First-principles data

Within PET-OMAD-S (machine-learned potential), Ca3MgS4 (space group Pm-3m, cubic) is found to have a mean linear thermal expansivity at 300 K of 21.75 10⁻⁶/K, a Gruneisen gamma at 300 K of 2.237, an isobaric heat capacity C_p at T = 300 K of 192.32 J/(mol K) and an entropy at 298.15 K of 234.40 J/(mol K).
Within PET-OMAD-S (machine-learned potential), AsPSc2 (space group P4/mmm, tetragonal) is found to have a mean linear thermal expansivity at 300 K of 10.17 10⁻⁶/K, a Gruneisen gamma at 300 K of 1.376, an isobaric heat capacity C_p at T = 300 K of 92.04 J/(mol K) and an entropy at 298.15 K of 107.48 J/(mol K).
Within DFT-PBEsol, CsCl-type AgMg is found to have a mean linear thermal expansivity at 300 K of 20.16 10⁻⁶/K, a Gruneisen gamma at 300 K of 1.995, an isobaric heat capacity C_p at T = 300 K of 49.36 J/(mol K) and an entropy at 298.15 K of 75.38 J/(mol K). In experiments on AgMg (Pm-3m), the linear thermal expansion coefficient is 21 10⁻⁶/K (293 K) and the heat capacity is 50.2 J/(mol K) (298 K).
zircon-type O4PSc (space group I4_1/amd, tetragonal) was studied in DFT-PBEsol, where its mean linear thermal expansivity at 300 K equals 5.386 10⁻⁶/K, its linear thermal expansion coefficient perpendicular to the c axis at 300 K equals 5.412 10⁻⁶/K, its linear thermal expansion coefficient parallel to the c axis at 300 K equals 5.335 10⁻⁶/K, its Gruneisen gamma at 300 K equals 1.000, its isobaric heat capacity C_p at T = 300 K equals 98.58 J/(mol K) and its entropy at 298.15 K equals 83.76 J/(mol K). Measurements on it find a linear thermal expansion coefficient of 5.5 10⁻⁶/K (zircon, 293 to 1473 K, average over axes, high-temperature XRD), a linear thermal expansion coefficient of 8.4 10⁻⁶/K (zircon, along c, 293 to 1473 K, high-temperature XRD) and a heat capacity of 93.05 J/(mol K) (298 K).
SrCd2As2 (space group C2/m) was studied in PET-OMAD-S (machine-learned potential), where its mean linear thermal expansivity at 300 K equals 14.84 10⁻⁶/K, its Gruneisen gamma at 300 K equals 1.401, its isobaric heat capacity C_p at T = 300 K equals 123.30 J/(mol K) and its entropy at 298.15 K equals 211.35 J/(mol K).
Within DFT-PBEsol, In4SbP3 (space group P-43m) is found to have a mean linear thermal expansivity at 300 K of 4.883 10⁻⁶/K, a Gruneisen gamma at 300 K of 0.616, an isobaric heat capacity C_p at T = 300 K of 185.44 J/(mol K) and an entropy at 298.15 K of 284.48 J/(mol K).
rock-salt HLi was studied in PET-OMAD-S (machine-learned potential) (remark: doubtful), where its mean linear thermal expansivity at 300 K equals 11.31 10⁻⁶/K, its Gruneisen gamma at 300 K equals 0.454, its isobaric heat capacity C_p at T = 300 K equals 27.64 J/(mol K) and its entropy at 298.15 K equals 18.788 J/(mol K). Experimentally, HLi (Fm-3m) has a linear thermal expansion coefficient of 36 10⁻⁶/K (NaCl type), a heat capacity of 6.689 cal/(mol K) (298 K) and a standard entropy of 20 J/(mol K) (298.15 K, evaluated compilation).
B1 AsSc was studied in PET-OMAD-S (machine-learned potential), where its mean linear thermal expansivity at 300 K equals 11.70 10⁻⁶/K, its Gruneisen gamma at 300 K equals 1.603, its isobaric heat capacity C_p at T = 300 K equals 47.26 J/(mol K) and its entropy at 298.15 K equals 59.44 J/(mol K).
Al3Ba2Ge3H3Sr (space group R3, rhombohedral) was studied in DFT-PBEsol, where its mean linear thermal expansivity at 300 K equals 12.99 10⁻⁶/K, its Gruneisen gamma at 300 K equals 1.184, its isobaric heat capacity C_p at T = 300 K equals 229.6 J/(mol K) and its entropy at 298.15 K equals 319.4 J/(mol K).
Within DFT (LDA), rock-salt CaTe (space group Fm-3m, cubic) is found to have a mean linear thermal expansivity at 300 K of 14.55 10⁻⁶/K, a Gruneisen gamma at 300 K of 1.464, an isobaric heat capacity C_p at T = 300 K of 49.00 J/(mol K) and an entropy at 298.15 K of 78.88 J/(mol K). In the lab, it shows a standard entropy of 80.8 J/(mol K) (298 K).
Within PET-OMAD-S (machine-learned potential), S3SeZn4 (space group P-43m, cubic) is found to have a mean linear thermal expansivity at 300 K of 6.743 10⁻⁶/K, a Gruneisen gamma at 300 K of 0.769, an isobaric heat capacity C_p at T = 300 K of 183.44 J/(mol K) and an entropy at 298.15 K of 249.04 J/(mol K).
hexagonal B2Hf was studied in PET-OMAD-S (machine-learned potential), where its mean linear thermal expansivity at 300 K equals 4.858 10⁻⁶/K, its Gruneisen gamma at 300 K equals 1.147, its isobaric heat capacity C_p at T = 300 K equals 50.55 J/(mol K) and its entropy at 298.15 K equals 45.63 J/(mol K). Experiment gives it a linear thermal expansion coefficient of 6.3 10⁻⁶/K (300 to 1300 K), a heat capacity of 49.45 J/(mol K) (AlB2 type) and a standard entropy of 10.2 cal/(mol K) (298 K).
In2PN (space group P-4m2) was studied in PET-OMAD-S (machine-learned potential), where its mean linear thermal expansivity at 300 K equals 6.250 10⁻⁶/K, its Gruneisen gamma at 300 K equals 0.959, its isobaric heat capacity C_p at T = 300 K equals 86.04 J/(mol K) and its entropy at 298.15 K equals 110.56 J/(mol K).
B2 AlCo (space group Pm-3m, cubic) was studied in DFT-PBE, where its mean linear thermal expansivity at 300 K equals 9.885 10⁻⁶/K, its Gruneisen gamma at 300 K equals 1.696, its isobaric heat capacity C_p at T = 300 K equals 44.50 J/(mol K) and its entropy at 298.15 K equals 43.92 J/(mol K). In the lab, it shows a standard entropy of 54.4 J/(mol K) (cubic, 298 K).
zircon-type LuO4V was studied in DFT-PBEsol, where its mean linear thermal expansivity at 300 K equals 3.873 10⁻⁶/K, its Gruneisen gamma at 300 K equals 0.694, its isobaric heat capacity C_p at T = 300 K equals 112.20 J/(mol K) and its entropy at 298.15 K equals 122.40 J/(mol K). Measurements on it find a linear thermal expansion coefficient of 6.34 10⁻⁶/K (zircon, 298 to 1273 K, average over axes, high-temperature XRD).
Within DFT-PBEsol, InN4Ti3 (space group Pm-3m, cubic) is found to have a mean linear thermal expansivity at 300 K of 9.059 10⁻⁶/K, a Gruneisen gamma at 300 K of 2.163, an isobaric heat capacity C_p at T = 300 K of 162.56 J/(mol K) and an entropy at 298.15 K of 156.40 J/(mol K).
Within PET-OMAD-S (machine-learned potential), ZrTi3O8 (space group C222) is found to have a mean linear thermal expansivity at 300 K of 5.763 10⁻⁶/K, a Gruneisen gamma at 300 K of 1.176, an isobaric heat capacity C_p at T = 300 K of 228.4 J/(mol K) and an entropy at 298.15 K of 221.2 J/(mol K).
Cd2STe (space group P-4m2, tetragonal) was studied in PET-OMAD-S (machine-learned potential), where its mean linear thermal expansivity at 300 K equals 4.803 10⁻⁶/K, its Gruneisen gamma at 300 K equals 0.516, its isobaric heat capacity C_p at T = 300 K equals 95.60 J/(mol K) and its entropy at 298.15 K equals 169.36 J/(mol K).
Within PET-OMAD-S (machine-learned potential), As3BiY4 (space group Pm-3m, cubic) is found to have a mean linear thermal expansivity at 300 K of 7.835 10⁻⁶/K, a Gruneisen gamma at 300 K of 1.096, an isobaric heat capacity C_p at T = 300 K of 193.52 J/(mol K) and an entropy at 298.15 K of 300.96 J/(mol K).
calcite-type CCdO3 was studied in PET-OMAD-S (machine-learned potential), where its mean linear thermal expansivity at 300 K equals 10.24 10⁻⁶/K, its Gruneisen gamma at 300 K equals 1.208, its isobaric heat capacity C_p at T = 300 K equals 82.25 J/(mol K) and its entropy at 298.15 K equals 97.95 J/(mol K). Experimentally, CCdO3 (R-3c) has a linear thermal expansion coefficient of 18.98 10⁻⁶/K (calcite type, along c, 298 K), a heat capacity of 82.39 J/(mol K) (G0_2 (calcite type), 298.15 K) and a standard entropy of 103.9 J/(mol K) (298.15 K, adiabatic calorimetry).
Within DFT-PBEsol, GeO4Sn (space group I4_1md, tetragonal) is found to have a mean linear thermal expansivity at 300 K of 5.612 10⁻⁶/K, a Gruneisen gamma at 300 K of 1.161, an isobaric heat capacity C_p at T = 300 K of 110.28 J/(mol K) and an entropy at 298.15 K of 100.74 J/(mol K).
CuRh (space group P4/mmm, tetragonal) was studied in DFT-PBEsol, where its mean linear thermal expansivity at 300 K equals 10.65 10⁻⁶/K, its Gruneisen gamma at 300 K equals 2.158, its isobaric heat capacity C_p at T = 300 K equals 50.24 J/(mol K) and its entropy at 298.15 K equals 66.80 J/(mol K).
Within DFT-PBEsol, Al4NiRh3 (space group Im-3m, cubic) is found to have a mean linear thermal expansivity at 300 K of 9.555 10⁻⁶/K, a Gruneisen gamma at 300 K of 1.976, an isobaric heat capacity C_p at T = 300 K of 184.08 J/(mol K) and an entropy at 298.15 K of 207.44 J/(mol K).
Within DFT-PBEsol, rock-salt KCl (space group Fm-3m) is found to have a mean linear thermal expansivity at 300 K of 37.86 10⁻⁶/K, a Gruneisen gamma at 300 K of 1.602, an isobaric heat capacity C_p at T = 300 K of 51.20 J/(mol K) and an entropy at 298.15 K of 82.94 J/(mol K). Experiment gives it a linear thermal expansion coefficient of 38 10⁻⁶/K (rock-salt), a Grüneisen parameter of 1.45 (283 K), a heat capacity of 51.3 J/(mol K) (298 K) and a standard entropy of 82.68 J/(mol K) (298 K).
Within DFT-PBEsol, zinc-blende SeZn (space group F-43m, cubic) is found to have a mean linear thermal expansivity at 300 K of 7.147 10⁻⁶/K, a Gruneisen gamma at 300 K of 0.800, an isobaric heat capacity C_p at T = 300 K of 47.54 J/(mol K) and an entropy at 298.15 K of 72.52 J/(mol K). Experiment gives it a linear thermal expansion coefficient of 7 10⁻⁶/K (300 K), a Grüneisen parameter of 0 (zincblende, low-temperature limit, from thermal expansion), a heat capacity of 49 J/(mol K) (300 K) and a standard entropy of 71.94 J/(mol K) (α, 298.15 K).
Be3HgTe4 (space group P-43m, cubic) was studied in DFT-PBEsol, where its mean linear thermal expansivity at 300 K equals 7.900 10⁻⁶/K, its Gruneisen gamma at 300 K equals 0.897, its isobaric heat capacity C_p at T = 300 K equals 176.96 J/(mol K) and its entropy at 298.15 K equals 264.08 J/(mol K).
Within DFT-PBEsol, Ru2SiTi (space group P4/mmm, tetragonal) is found to have a mean linear thermal expansivity at 300 K of 6.963 10⁻⁶/K, a Gruneisen gamma at 300 K of 1.952, an isobaric heat capacity C_p at T = 300 K of 89.96 J/(mol K) and an entropy at 298.15 K of 96.20 J/(mol K).
Within DFT (LDA), K2S (space group Fm-3m) is found to have a mean linear thermal expansivity at 300 K of 22.70 10⁻⁶/K, a Gruneisen gamma at 300 K of 1.255, an isobaric heat capacity C_p at T = 300 K of 73.89 J/(mol K) and an entropy at 298.15 K of 114.15 J/(mol K). Measurements on it find a heat capacity of 74.68 J/(mol K) (298.15 K).
Within DFT-PBEsol, B1 ClLi is found to have a mean linear thermal expansivity at 300 K of 40.92 10⁻⁶/K, a Gruneisen gamma at 300 K of 1.853, an isobaric heat capacity C_p at T = 300 K of 48.98 J/(mol K) and an entropy at 298.15 K of 57.46 J/(mol K). As measured, ClLi (Fm-3m) has a linear thermal expansion coefficient of 44.7 10⁻⁶/K (NaCl structure, 288 K, X-ray), a Grüneisen parameter of 1.639 (rock salt, 300 K), a heat capacity of 12 cal/(mol K) (298 K) and a standard entropy of 59.29 J/(mol K) (NaCl type, 298 K).
rock-salt SSr (space group Fm-3m, cubic) was studied in DFT-PBEsol, where its mean linear thermal expansivity at 300 K equals 13.35 10⁻⁶/K, its Gruneisen gamma at 300 K equals 1.446, its isobaric heat capacity C_p at T = 300 K equals 48.10 J/(mol K) and its entropy at 298.15 K equals 67.78 J/(mol K). Experimentally, it has a linear thermal expansion coefficient of 14 10⁻⁶/K (rock salt, 298 K), a heat capacity of 48.7 J/(mol K) (298 K) and a standard entropy of 68.2 J/(mol K) (cubic, 298 K).
Within DFT-PBEsol, CuAu-ordered GaInSb2 is found to have a mean linear thermal expansivity at 300 K of 6.149 10⁻⁶/K, a Gruneisen gamma at 300 K of 0.678, an isobaric heat capacity C_p at T = 300 K of 96.44 J/(mol K) and an entropy at 298.15 K of 166.92 J/(mol K).
Al (space group Fm-3m, cubic) was studied in DFT-PBEsol, where its mean linear thermal expansivity at 300 K equals 19.64 10⁻⁶/K, its Gruneisen gamma at 300 K equals 2.054, its isobaric heat capacity C_p at T = 300 K equals 23.86 J/(mol K) and its entropy at 298.15 K equals 26.89 J/(mol K). Measurements on it find a linear thermal expansion coefficient of 23.8 10⁻⁶/K (mean value), a Grüneisen parameter of 2.19, a heat capacity of 24.35 J/(mol K) (298.15 K) and a standard entropy of 28.275 J/(mol K) (298.15 K).